DFT results

AgZn7Hf8F48 [P-1]
functional: PBE0
remark: the magnetic order is undecided
maximum local magnetic moment: 0.70 μ_B
spontaneous magnetization: 0.01 T

Li3FeN2 [Ibam]
functional: r2SCAN
maximum local magnetic moment: 2.97 μ_B
spontaneous magnetization: 0.00 T
magnetic energy difference ΔE = E_other − EFM (lowest-energy other order): -747.4 meV per magnetic atom

NiTiMoO6 [P-31c]
functional: r2SCAN+U
maximum local magnetic moment: 1.66 μ_B
spontaneous magnetization: 0.00 T
magnetic energy difference ΔE = E_other − EFM (lowest-energy other order): -8 meV per magnetic atom

CrNiAs2 [P-3m1]
functional: r2SCAN
maximum local magnetic moment: 2.99 μ_B
spontaneous magnetization: 0.00 T
absolute value of the spin polarization at EF: 0.00 %
magnetic energy difference ΔE = E_other − EFM (lowest-energy other order): -10 meV per magnetic atom

ScV2O4 [I41/amd]
functional: r2SCAN+U
maximum local magnetic moment: 1.84 μ_B
magnetic energy difference ΔE = E_other − EFM (lowest-energy other order): -90 meV per magnetic atom

KBa7Sr7Gd(O2)16 [P1]
functional: r2SCAN
remark: the magnetic order is undecided
maximum local magnetic moment: 6.86 μ_B

CoRh2Se4 [C2/m]
functional: r2SCAN
maximum local magnetic moment: 2.19 μ_B
spontaneous magnetization: 0.00 T
absolute value of the spin polarization at EF: 0.00 %
magnetic energy difference ΔE = E_other − EFM (lowest-energy other order): -84 meV per magnetic atom

BaCo4F12 [C2/m]
functional: r2SCAN+U
maximum local magnetic moment: 3.09 μ_B
spontaneous magnetization: 0.00 T
magnetic energy difference ΔE = E_other − EFM (lowest-energy other order): -108 meV per magnetic atom

U4Os7Si6 [Im-3m]
functional: r2SCAN
maximum local magnetic moment: 1.86 μ_B
spontaneous magnetization: 0.00 T
absolute value of the spin polarization at EF: 0.00 %
magnetic energy difference ΔE = E_other − EFM (lowest-energy other order): -62 meV per magnetic atom

Mg7Sc16CrO32 [P-43m]
functional: r2SCAN
remark: the magnetic order is undecided
maximum local magnetic moment: 3.07 μ_B
spontaneous magnetization: 0.07 T
magnetic energy difference ΔE = E_other − EFM (lowest-energy other order): 0.0 meV per magnetic atom

AlMo3N5 [Cmcm]
functional: r2SCAN
remark: the magnetic order is undecided
maximum local magnetic moment: 0.91 μ_B
spontaneous magnetization: 0.00 T
absolute value of the spin polarization at EF: 0.00 %
magnetic energy difference ΔE = E_other − EFM (lowest-energy other order): -3 meV per magnetic atom

Nd3MnBi5 [P63/mcm]
functional: r2SCAN+rVV10
remark: 4f moments left out
maximum local magnetic moment: 4.16 μ_B
spontaneous magnetization: 0.17 T
absolute value of the spin polarization at EF: 30 %
magnetic energy difference ΔE = E_other − EFM (lowest-energy other order): 40 meV per magnetic atom

gallium iron oxide [C2/m]
functional: r2SCAN+U
maximum local magnetic moment: 3.99 μ_B
spontaneous magnetization: 0.00 T
magnetic energy difference ΔE = E_other − EFM (lowest-energy other order): -28 meV per magnetic atom
measured: FeGaO3 (Pc2_1n, Pna21): ordered moment 4.5 μB (for Fe, Fe2 site); FeGaO3 (orthorhombic Pc2_1n, Pna21): saturation moment per atom 0.09 μB (ceramic, 5 K, vibrating sample magnetometry)

Sr2MnO4 [I4/mmm]
functional: r2SCAN
maximum local magnetic moment: 2.43 μ_B
spontaneous magnetization: 0.00 T
magnetic energy difference ΔE = E_other − EFM (lowest-energy other order): -70 meV per magnetic atom
measured: ordered moment 2.42 μB (K2NiF4 type, for Mn, along c, neutron diffraction)

LiNiPO4 [Cmcm]
functional: r2SCAN+U
maximum local magnetic moment: 1.73 μ_B
spontaneous magnetization: 0.00 T
magnetic energy difference ΔE = E_other − EFM (lowest-energy other order): -7 meV per magnetic atom
measured: LiNiPO4 (olivine, Pnma): ordered moment 2.2 μB (for Ni)

FeVO2(OH)2 [Pm]
functional: r2SCAN+U
maximum local magnetic moment: 3.94 μ_B
spontaneous magnetization: 0.53 T
magnetic energy difference ΔE = E_other − EFM (lowest-energy other order): -118 meV per magnetic atom